DFT results

| Compound | Symmetry | experimental value | Functional | Isotropic shear modulus [GPa] | Isotropic Young's modulus [GPa] | Isotropic Poisson's ratio | Elastic constant C11 [GPa] | Elastic constant C12 [GPa] | Elastic constant C13 [GPa] |
|---|---|---|---|---|---|---|---|---|---|
| B1 SrO | - | shear modulus = 58.72 GPa (rock salt, single crystal, 300 K, Hill average from single-crystal constants, ultrasonic pulse), Young's modulus = 146.9 GPa (240 K, Hill average of single-crystal elastic constants), Poisson's ratio = 0.235 (isotropic average of measured elastic constants), C11 = 170 GPa (298 K), C12 = 43.5 GPa (rock salt, single crystal) | PBE+D3 | 58.5 | 144 | 0.233 | 178 | 45.9 | 45.9 |
| LiGaO2 | No. 33 | - | PBE | 47.2 | 120 | 0.267 | 165 | 63.9 | 48.0 |
| BaCrO4 | No. 62 | - | r2SCAN | 13.3 | 36.9 | 0.388 | 91.9 | 48.0 | 39.7 |
| Ti2GaN | No. 194 | - | optB88-vdW | 108 | 265 | 0.225 | 297 | 80.6 | 102 |